Computed values

Crystal	Symmetry	Functional	Computed band gap [eV]	experiment
rhombohedral silver aluminate	No. 160	HSE06	2.5	AgAlO2 (Pna21): optical gap 2.95 eV (at an unstated temperature, on a powder)